Bi2TeO6(010) [Cmce] covered by Sr2Si(001) [Pnma] | r2SCAN+rVV10 | work of separation W_sep 2.36 J m⁻² | shortest film–substrate distance 1.72 Å | interfacial dipole energy -3.22 eV
Ta3C2As2 [R-3m] | r²SCAN | mean atomic volume 14.4 Å3/atom
Ta4BTe5 [C2/m] | r²SCAN | DOS(E_F) (with SOC) 0.28 per eV per atom
CoNi4Ir7 [Cmmm] | BEEF-vdW | average DOS within approximately ±0.4 eV of the Fermi level 1.371 states/eV per atom
MnAl5 [P-62m] | GGA-PBEsol | lowest zone-centre optic mode frequency (negative when imaginary) 168.1 cm-1
ZrTi3Ag2Cu2 [I4mm] | PET-OMat-S (machine-learned potential) | mean atomic volume 16.6 Å3/atom
CaAgAl4 [C2/m] | r²SCAN | bandwidth of hyperbolic dispersion 0.00 eV | avg. Im ε_inter for λ from 800 to 2500 nm 60
Sr2MnSnCl8 [P2/m] | HSE | calculated minimum direct band gap 4.15 eV | bandgap calculated with spin–orbit coupling (SOC) 4.03 eV
WC-type VN [P-6m2], (20-21) surface | r²SCAN | surface energy σ 3.25 J m⁻²
ScIrPdIn [I-4m2] | optB88-vdW | average DOS within approximately ±0.2 eV of the Fermi level 0.442 states/eV per atom | mean Fermi velocity ⟨v_F⟩ 5.361 10⁵ m/s
BaFeRhP2 [I-4m2] | AM05 | lowest zone-centre optic mode frequency (negative when imaginary) 93.91 cm-1
parawollastonite-type CdSiO3, uniaxial [010] strain of +2%, laterally clamped | HSE | calculated energy band gap 4.34 eV [lab value: unstrained CdSiO3 (P21/c): band gap 5.1 eV (powder, 10 K, synchrotron UV-VUV luminescence excitation edge)]
VWFe4 [F-43m] | r²SCAN | theoretical density 10.13 g/cm^3 | nearest-neighbor distance averaged over all atoms 2.502 Å | a-axis lattice constant 6.698 Å | average W-site bond length (16 nearest neighbors) 2.808 Å
ZrTi2Sn2S10 [C2/m], freestanding sheet, 2-layer-thick film | rVV10 | harmonic average of the effective mass of holes over crystal directions 0.381 m0
Al2S3 [I41md], on the lattice of Ga2S3 | r²SCAN | nearest-neighbor distance averaged over all atoms 2.235 Å | average Al-site bond length (4 nearest neighbors) 2.278 Å
CsCu2Br3 [Cmcm], electrons as charge carriers | HSE06+SOC | absolute Seebeck coefficient S(T = 600 K) at doping level N = 1e+18 cm⁻³ -443 μV K⁻¹ | absolute Seebeck coefficient S(T = 600 K) at doping level N = 1e+19 cm⁻³ -250 μV K⁻¹ | absolute Seebeck coefficient S(T = 600 K) at doping level N = 1e+20 cm⁻³ -92 μV K⁻¹